Calculated properties

In experiments on Mo (Im-3m) at ambient pressure, the volume is 15.58 Å³/atom (diffraction).
Task: estimate the MEAM (force field) result for Mo [Im-3m] (at 2.5 GPa).
Answer: volume 15.4 Å³ per atom

Q: What does PW91 give for cubic perovskite CsCdF3 [Pm-3m]?
A: The volume is 18.7 Å³ per atom.

Task: estimate the r2SCAN+rVV10 result for Li₃RhSi [#63].
Answer: volume 14.4 Å³ per atom

Q: What does r²SCAN give for HfRe₂ [#227]?
A: The volume is 17.1 Å³ per atom.

Measurements on unstrained PtS (P42/mmc) find a volume of 18.36 Å³/atom (diffraction).
Q: What does GGA-PBE give for tetragonal platinum(II) sulfide (-1.5% [001] uniaxial strain)?
A: The volume is 19.0 Å³ per atom.

Task: estimate the r²SCAN result for Nb₄TcSi₃ [#140].
Answer: volume 15.4 Å³ per atom

Task: estimate the HSE result for RaBaPbTeO6 [P21/m].
Answer: volume 16.5 Å³ per atom

Q: What does r²SCAN give for LaY2IrCl3 [P21/m]?
A: The volume is 28.9 Å³ per atom.

Task: estimate the GGA-PBEsol result for MgZnSe2 [P3m1].
Answer: volume 24.3 Å³ per atom

As measured, HgTe (F-43m) at ambient pressure has a volume of 34.01 Å³/atom (diffraction).
Task: estimate the r²SCAN result for HgTe [F-43m] (at 2 GPa).
Answer: volume 34.0 Å³ per atom

Task: estimate the r²SCAN result for Cs₂AgAlC₆ [#8].
Answer: volume 26.3 Å³ per atom

Q: What does r²SCAN give for Sc₄NiAlSi₄ [#59]?
A: The volume is 17.1 Å³ per atom.